Task: estimate the r²SCAN result for FeCoNi2 (I4/mmm).
Answer: site magnetic moment (max.) 3.01 μ_B, net magnetization 1.60 T, spin polarization ratio at the Fermi energy (absolute value) 53 % and E(lowest non-FM order) − E(FM) 122 meV per magnetic atom

Q: What does r2SCANh give for Cu7Al2O10 (C2/m)?
A: The site magnetic moment (max.) is 0.69 μ_B, the net magnetization is 0.06 T and the E(lowest non-FM order) − E(FM) is -24 meV per magnetic atom.

Task: estimate the r2SCAN+rVV10 result for Sr3IrO6 (P21/c).
Answer: site magnetic moment (max.) 1.19 μ_B, net magnetization 0.00 T and E(lowest non-FM order) − E(FM) -29 meV per magnetic atom

Q: What does r²SCAN give for MnBe3 (P4/mmm)?
A: The site magnetic moment (max.) is 1.70 μ_B, the net magnetization is 0.00 T, the spin polarization ratio at the Fermi energy (absolute value) is 0.00 % and the E(lowest non-FM order) − E(FM) is -15 meV per magnetic atom.

Task: estimate the r2SCAN+U result for CrAsO4 (I41md).
Answer: site magnetic moment (max.) 2.36 μ_B and E(lowest non-FM order) − E(FM) -13 meV per magnetic atom

Task: estimate the r²SCAN result for Mn2GeN3 (Cmc21).
Answer: site magnetic moment (max.) 3.46 μ_B, net magnetization 0.00 T, spin polarization ratio at the Fermi energy (absolute value) 0.00 % and E(lowest non-FM order) − E(FM) -174 meV per magnetic atom

Task: estimate the r2SCAN+U result for TiV15O24 (P1) (remark: the magnetic order is undecided).
Answer: site magnetic moment (max.) 1.72 μ_B, net magnetization 0.14 T and E(lowest non-FM order) − E(FM) -11 meV per magnetic atom

Task: estimate the GGA-PBEsol result for lutetium monoselenide (P-6m2) (remark: the magnetic order is undecided).
Answer: site magnetic moment (max.) 0.21 μ_B, net magnetization 0.18 T, spin polarization ratio at the Fermi energy (absolute value) 6 % and E(lowest non-FM order) − E(FM) 2 meV per magnetic atom

Task: estimate the r2SCAN+rVV10 result for CrTeI (P3m1) (remark: the magnetic order is undecided).
Answer: site magnetic moment (max.) 3.20 μ_B, net magnetization 0.39 T and E(lowest non-FM order) − E(FM) 0.0 meV per magnetic atom

Task: estimate the r²SCAN result for Hf3Co4Ru2Sn3 (I4/mmm).
Answer: site magnetic moment (max.) 1.27 μ_B, net magnetization 0.25 T, spin polarization ratio at the Fermi energy (absolute value) 98 % and E(lowest non-FM order) − E(FM) 14 meV per magnetic atom

Q: What does r2SCAN+rVV10 give for OsRe2I9 (P21/m)?
A: The site magnetic moment (max.) is 0.31 μ_B, the net magnetization is 0.00 T and the E(lowest non-FM order) − E(FM) is -2 meV per magnetic atom.

Task: estimate the OFR2 result for Fe2NiSi (Fm-3m).
Answer: site magnetic moment (max.) 1.45 μ_B, net magnetization 0.90 T, spin polarization ratio at the Fermi energy (absolute value) 57 % and E(lowest non-FM order) − E(FM) 15 meV per magnetic atom
Measurements on Fe2NiSi (inverse Heusler, Hg2CuTi type, F-43m) find a saturation moment per atom of 1.025 μB (SQUID magnetometry).